Calculated properties

1. V$_2$WGe$_6$ (C222): DFT (r2SCAN) sizes of spin moments (with spin-orbit coupling, V) 0.82 μB
2. DyAgCu$_3$Au (R3m): MACE-MPA-0 (machine-learned potential) (remark: without LO-TO splitting) top optical phonon 244 cm⁻¹
3. KAuI3 (P21/c): r2SCAN+rVV10 energy of formation -0.73 eV per atom
4. CdI2-type SiS2 (P-3m1), +2.25% uniaxial strain along [11-20]: r2SCAN+rVV10 volume 18.5 Å³ per atom [experimental value: unstrained SiS2 (I-42d): volume 21.34 Å³/atom (diffraction)]
5. Y2TeSeS (C2/m): r2SCAN+rVV10 shifted to the HSE06 gap calculated onset above band gap 0.33 eV, onset of direct absorption at 10 per μm 2.97 eV, direct absorption at 589 nm 0.00 per μm, efficiency of an ideal solar cell 0.5 μm thick by direct absorption 6.7 %
6. ZnP2 (I4122), on the lattice of CdP2: evGW0@r2SCAN calculated smallest direct gap 1.987 eV [experimental value: unstrained ZnP2 (P41212): smallest direct gap 2.46 eV (optical spectra)]
7. CuAgZn$_6$ (P$\bar{6}$m2): DFT (r2SCAN) mean interband ε2 from 800 to 2500 nm 6.2
8. Sc$_4$AsSe$_3$ (Cmmm), +3% (001) biaxial strain: DFT (r2SCAN) density of states within about 0.2 eV of the Fermi level 0.494 states/eV per atom, energy relative to the unstrained cell 17.58 meV/atom, mean in-plane stress, positive in tension 4.416 GPa
9. Zr$_3$Co (Cmcm): DFT (r2SCAN) log moment slope with log volume 4.59, hydrostatic bulk modulus 99.2 GPa
10. Ca$_2$AgGa$_3$Al$_4$ (P$\bar{4}$m2): DFT (r2SCAN) volume 20.0 Å³ per atom
11. FePO$_4$ (Pna2$_1$): r2SCAN+U energy of formation -2.17 eV per atom [experimental value: FePO4 (heterosite, Pnma): formation enthalpy -299.6 kcal/mol]
12. tetragonal CuGaSe$_2$(110) on top of tetragonal AlGaAs$_2$(112) [zincblende (110)], lattice match 2: r2SCAN+rVV10 work of separation 1.44 J/m², shortest distance across 2.34 Å, interface dipole 0.06 eV